Simulation summary

r²SCAN predicts that NiPtGe [Pnma] has a mean atomic volume of 13.6 Å^3/atom.
BLYP gives YCd [Pm-3m] a mean atomic volume of 27.0 Å^3/atom. Experimentally, YCd (Pm-3m) has a volume of 25.72 Å³/atom (diffraction).
GGA-PBE predicts that InAl2N3 [I-4m2] has a mean atomic volume of 12.3 Å^3/atom.
r²SCAN gives SnNiSbAs [P-1] a mean atomic volume of 21.8 Å^3/atom.
PBE+D3(BJ) predicts that As2YB3N6 [P3m1] (under 8 GPa pressure) has a mean atomic volume of 10.3 Å^3/atom.
r2SCAN+rVV10 gives BiHF6 [P-1] a mean atomic volume of 12.7 Å^3/atom.
PBE+D3(BJ) gives Hf3TiSSe7 [Cm] a mean atomic volume of 23.0 Å^3/atom.
r²SCAN predicts that lithium aluminum tin fluoride (LiAlSnF6) [R3m] has a mean atomic volume of 12.8 Å^3/atom.
LDA predicts that beta-cristobalite SiO2 [I-42d] has a mean atomic volume of 14.7 Å^3/atom. In experiments on SiO2 (P3221), the volume is 12.54 Å³/atom (diffraction).
GGA-PBEsol predicts that sodium bismuth selenide (NaBiSe2) [R-3m] has a mean atomic volume of 26.4 Å^3/atom.
r²SCAN gives zirconium ruthenium antimonide (Zr6RuSb2) [I4/mmm] a mean atomic volume of 22.8 Å^3/atom.
r²SCAN gives sodium palladium telluride (NaPd2Te3) [P-3m1] a mean atomic volume of 27.1 Å^3/atom.
SCAN predicts that hexagonal diamond Si [P6_3/mmc] (biaxial ε∥ = +2%, (0001) plane) has a mean atomic volume of 20.7 Å^3/atom. As measured, unstrained Si (Fd-3m) has a volume of 20.02 Å³/atom (300 K, diffraction).
GGA-PBEsol predicts that rock-salt YSb [Fm-3m] has a mean atomic volume of 28.6 Å^3/atom. Experimentally, it has a volume of 29.28 Å³/atom (diffraction).
HSE06+D3 predicts that potassium gold telluride (KAuTe) [P6_3/mmc] has a mean atomic volume of 28.6 Å^3/atom. Experimentally, it has a volume of 30.36 Å³/atom (diffraction).
r²SCAN gives B11 AgTi [P4/nmm] (biaxial ε∥ = +1.5%, (001) plane) a mean atomic volume of 17.4 Å^3/atom. In experiments on unstrained AgTi (P4/mmm), the volume is 17.17 Å³/atom (diffraction).
r2SCAN+rVV10 predicts that matlockite-type CaClF has a mean atomic volume of 16.8 Å^3/atom. Experiment gives CaClF (P4/nmm) a volume of 17.23 Å³/atom (diffraction).
HSE gives cubic pyrochlore Ta2Pb2O7 a mean atomic volume of 14.0 Å^3/atom.
r2SCAN+rVV10 gives Ba3SrIrPt3 intermetallic [P6_3/mmc] a mean atomic volume of 29.1 Å^3/atom.
GGA-PBE gives orthorhombic Re2U a mean atomic volume of 18.1 Å^3/atom. When it is measured, the volume is 18.12 Å³/atom (diffraction).
r2SCAN+rVV10 predicts that potassium tin oxide (K2Sn2O3) [I2_13] has a mean atomic volume of 20.2 Å^3/atom. Measurements on K2Sn2O3 (R-3m) find a volume of 21.28 Å³/atom (diffraction).
r2SCAN+rVV10 predicts that KIrTe2 [R-3m] has a mean atomic volume of 27.6 Å^3/atom.
r2SCAN+rVV10 gives Os [P6_3/mmc] a mean atomic volume of 14.0 Å^3/atom. In the lab, it shows a volume of 13.99 Å³/atom (diffraction).
r2SCAN+rVV10 predicts that magnesium tin antimonide (MgSnSb2) [P-4m2] has a mean atomic volume of 34.2 Å^3/atom.